Calculated properties

We ran r2SCAN+U on MoCeLi2F8 (space group P-1) and found that its field gradient Vzz (Li) is 0.118 ×10²¹ V/m², its field gradient's asymmetry (Li) is 0.19, its quadrupole coupling size (Li) is 0.114 MHz, its highest NQR line (Li) is 0.057 MHz, its field gradient Vzz (Mo) is -5.31 ×10²¹ V/m² and its field gradient's asymmetry (Mo) is 0.95.
We ran DFT-r2SCAN on Ga3Zn3Ti2 (space group Pmmm) and found that its resistivity times mean free path along worst axis is 16.9 ×10⁻¹⁶ Ω m².
When FeB (space group Cmcm) (spins parallel) is calculated with DFT-PBEsol, the largest spin moment on one atom is 1.176 μB, the density of states within about 0.4 eV of the Fermi level is 0.793 states/eV per atom and the spin polarisation near the Fermi level is -51.71 %. In experiments on FeB (Pnma), the ordered moment is 1.1 μB (for Fe, 4 K, magnetisation).
When AlAu6La (space group P4/mmm) is calculated with DFT-r2SCAN, the volume is 21 Å³ per atom.
When Cu3GdO3 (space group P-4) is calculated with DFT-r2SCAN, the magnetic moment is 0.0 μB per atom.
We ran DFT-r2SCAN on Ga3ZnNi4 (space group P4/mmm) and found that its mean interband ε2 from 800 to 2500 nm is 5.1.
We ran r2SCAN with HSE06 band edges on P on Si's site in Ag4CdSi2S7 (space group Cc) (site 4a at 0.14 0.19 0.72, in the growth that favours it most) and found that its formation energy with Fermi level at valence band top (charge +1) is -0.45 eV, its formation energy with Fermi level at valence band top (charge 0) is 0.96 eV and its formation energy with Fermi level at valence band top (charge -1) is 2.38 eV.
When WGaSr3O7 (space group I4mm) is calculated with Meep, on r2SCAN+U with the gap of HSE06, the wire-grid extinction ratio at 248 nm is 18.0 dB and the wire-grid transmittance at 248 nm is 56 %.
We ran r2SCAN+rVV10 with HSE06 band edges on Fm-3m Al(110) on Fd-3m MgAl2O4(110) (remark: this method failed a lab check: a barrier's change between two metals on one substrate) and found that its electron barrier is 2.90 eV and its hole barrier is 4.37 eV.
When ZnCuRhSc (space group F-43m) is calculated with optB88-vdW, the density of states within about 0.2 eV of the Fermi level is 0.602 states/eV per atom and the mean Fermi velocity is 4.894 10⁵ m/s.
We ran DFT-r2SCAN on Zn6Ir11B6 (space group Pmmm) and found that its resistivity times mean free path along worst axis is 39.8 ×10⁻¹⁶ Ω m².
When CuFe2As2O10H2 (space group P-1) is calculated with r2SCAN+U, the largest spin moment within a sphere is 3.96 μB.
We ran DFT-r2SCAN on Gd3CuGeS7 (space group P63) and found that its band centre from the valence band top (filled shells, Ge 4s) is -10.36 eV, its electrons per atom (filled shells, Ge 4p) is 2.2, its electrons per atom (filled shells, S 3p) is 4.7 and its band centre from the valence band top (filled shells, S 3p) is -2.69 eV.
We ran DFT-r2SCAN on IrNa4SbO6 (space group C2) and found that its electron density of states mass is 0.49 m_e, its effective density of conduction states at 300 K is 8.7e+18 per cm³, its distance to the next conduction band is 1.41 eV, its hole mass is 8.2 m_e, its hole density of states mass is 11 m_e and its effective density of valence states at 300 K is 9.4e+20 per cm³.
We ran DFT-r2SCAN on 51R-carborundum (space group R3m) (for T = 300 K) and found that its median free path (heat carriers) is 740 nm, its median speed (heat carriers) is 6.9 km/s and its median lifetime (heat carriers) is 110 ps.
When Na2BaSi2O6 (space group P21) is calculated with DFT-r2SCAN (remark: signs depend on the cell's orientation), the piezoelectric strain coefficient (d14) is 1.1 pC/N, the piezoelectric strain coefficient (d16) is 6.0 pC/N, the piezoelectric strain coefficient (d21) is 3.1 pC/N, the piezoelectric strain coefficient (d22) is -0.6 pC/N, the piezoelectric strain coefficient (d23) is -1.2 pC/N and the piezoelectric strain coefficient (d25) is 1.7 pC/N.